DFT (r2SCAN) run on nickel(III) sulfide [No. 167] (remark: The state that began with all its spins parallel has lost its moments, and lies 9.3 meV per spin above this order in r2SCAN, which is far less than parallel spins do in the model. So its spins don't follow the model, and none of these values can be relied on) finished: mean Ni spin moment together with the spin it induces in its surroundings = 0.56 Bohr magnetons
DFT (r2SCAN) run on Mg3RuRh2In3 [No. 189] finished: magnitude of CQ(In) = 245 MHz, highest NQR transition frequency for In = 39.1 MHz
DFT (r2SCAN) run on CaZrSi2O7 [No. 5], for T = 600 K finished: a-axis lattice thermal conductivity of a single 100 nm grain = 2.1 W/mK, lattice thermal conductivity along the b axis within a single 100 nm grain = 1.5 W/mK, intragrain lattice thermal conductivity along c for a grain size of 100 nm = 2.1 W/mK
DFT (r2SCAN) run on Ca3Cu2Zn7 [R-3m] (remark: metallic, and in good metals electrons carry most of the heat) finished: K/G = 2.06, speed of sound (longitudinal) = 4.45 km/s, shear sound velocity = 2.42 km/s, average speed of sound = 2.69 km/s, Debye temperature = 307 K, κ_min = 0.76 W/mK
Meep, on r²SCAN run on La3Pd4Ge4 [No. 71] finished: WGP extinction ratio at 248 nm = 28.3 dB, transmittance of the wire-grid polariser at a wavelength of 248 nm = 45 %
DFT (r2SCAN) run on Hf6Sn2O [No. 225], (110) facet finished: workfunction = 3.58 eV
DFT (r2SCAN) run on SrAuIn2 [P21/m] finished: NN Au–In separation = 2.72 Å, NN Sr–Au separation = 3.22 Å
DFT (r2SCAN) run on half-Heusler ScRhTe finished: strongest IR peak position = 224 cm⁻¹, integrated intensity of the strongest infrared absorption band = 576 km/mol, sum of infrared (IR) band intensities = 790 km/mol, largest ωLO among the polar modes = 249 cm⁻¹
hybrid DFT (HSE06) run on GaAl3AsSb3 [Amm2], at 2 GPa (remark: without LO-TO splitting) finished: maximum zone-center phonon frequency (no LO-TO splitting) = 367 cm⁻¹
r²SCAN+rVV10 run on F-43m ZnTe(110) on P-62m SrAs(10-10) finished: work of separation W_sep = 0.786 J/m², minimum distance across the interface d_min = 2.43 Å, potential step due to the interface dipole = 1.14 eV
DFT (r2SCAN) run on wurtzite-derived zinc silicon nitride finished: lattice parameter a = 5.235 Å, lattice constant b = 6.254 Å, lattice parameter c = 5.022 Å [expt.: a = 5.246, b = 6.28, c = 5.022 Å (powder XRD, on the paper's own axes)]
DFT (r2SCAN) run on Y2Ir [No. 62] finished: stiffness matrix element C11 = 106 GPa, stiffness matrix element C12 = 72.6 GPa, stiffness matrix element C13 = 42.7 GPa, stiffness matrix element C22 = 98.8 GPa, stiffness matrix element C23 = 72.7 GPa, stiffness matrix element C33 = 106 GPa
DFT (r2SCAN) run on SrGaP [No. 62] finished: volume per atom = 24.3 A^3/atom
r²SCAN+U run on Sr2La6Cu3TiO16 [No. 65] finished: NN Ti–O separation = 1.90 Å, NN Cu–O separation = 1.91 Å, NN La–O separation = 2.29 Å, NN Sr–O separation = 2.60 Å
DFT (r2SCAN) run on Ba3Pt8In [No. 160] finished: closest Pt–Pt contact distance = 2.72 Å, NN Pt–In separation = 3.17 Å, NN Ba–Pt separation = 3.18 Å
r²SCAN+D3(BJ) run on 6R-TaSe2 [R3m], N substituting for Se (site 3 of 4), 1 in 16 finished: near-Fermi-level density of states (DOS, window half-width ≈ 0.4 eV) = 0.522 states/eV per atom
DFT (r2SCAN) run on BaLa2O2 [I4/mmm], on the lattice of BaY2O2 finished: near-Fermi-level density of states (DOS, window half-width ≈ 0.2 eV) = 1.011 states/eV per atom, orientationally averaged unscreened plasma frequency = 1.652 eV, Drude ħω_p (ab-plane component) = 1.693 eV, bare c-axis plasma frequency ωp,c = 1.565 eV, orientation-averaged ρλ product = 39.17 10⁻¹⁶ Ω m², bulk resistivity × MFP, basal plane = 37.37 10⁻¹⁶ Ω m²
hybrid DFT (HSE06) run on CaZrSb [No. 129] finished: lowest Γ-point phonon frequency excluding acoustic modes (imaginary reported as negative) = 93.61 cm⁻¹
DFT (r2SCAN) run on Hf4O [No. 64] finished: Vzz at the O nucleus = 0.42 ×10²¹ V/m², asymmetry parameter η of the O EFG tensor = 0.95, magnitude of CQ(O) = 0.262 MHz, highest NQR transition frequency for O = 0.070 MHz
DFT (r2SCAN) run on MnRuPt6 [No. 12] finished: largest spin magnetic moment in an atom-centered sphere = 4.02 Bohr magnetons
r²SCAN + spin-orbit coupling run on NaCdF3 [No. 161] finished: spin splitting of the valence band = 0.00 meV, magnitude of the conduction-band spin splitting = 0.00 meV
r²SCAN+U shifted to the HSE06 gap run on CaMoO3 [C2/c] finished: long-wavelength limit of the optical refractive index n∞ = 2.65, ε∞ = 7.00, birefringence Δn at long wavelengths = 0.287, optical birefringence at 589 nm = 0.754, direct-transition absorption onset at α = 1 × 10⁴ cm⁻¹ = 1.44 eV
DFT-LDA run on Ni5GaP [No. 123], -0.8% biaxial strain parallel to (100) finished: near-Fermi-level density of states (DOS, window half-width ≈ 0.2 eV) = 0.171 states/eV per atom, E_strain = 1.532 meV per atom, average in-plane normal stress (+ tensile, − compressive) = -2.877 GPa
r²SCAN+rVV10 run on CsNaNpCl6 [No. 163] finished: enthalpy of formation = -2.25 eV atom⁻¹